{"compound": "Sr3NiNb2O9", "space_group": "P-3m1", "method": "r2SCAN+U shifted to the HSE06 gap", "direct-transition absorption onset at α = 1 × 10⁴ cm⁻¹ [eV]": 4.49, "theoretical optical absorption onset relative to Eg [eV]": 0.41, "direct-transition absorption onset at α = 10 × 10⁴ cm⁻¹ [eV]": 5.05, "direct absorption coefficient at 589 nm [per μm]": 0.00, "limiting efficiency of a 0.5-micrometre-thick solar cell based on the direct absorption spectrum [%]": 0.0}
{"compound": "C7H6CoN4", "space_group": "C2/c, monoclinic", "method": "r2SCAN+rVV10", "energy above the ground-state hull [meV per atom]": 230, "cohesive energy [eV/atom]": 5.07, "volumetric mass density [g/cm³]": 1.64}
{"compound": "beta-zirconium monosilicide", "space_group": "Cmcm, orthorhombic", "system": "+0.75% uniaxial strain parallel to [100]", "method": "DFT (r2SCAN)", "atomic volume [Å^3/atom]": 18, "observed": "unstrained ZrSi (Cmcm): volume 17.49 Å³/atom (diffraction)"}
{"compound": "Cu2MnHfS4", "space_group": "I-42m, tetragonal", "system": "(010) plane strained biaxially by -1%", "method": "DFT (PBEsol)", "electron effective mass m* [m0]": 0.82}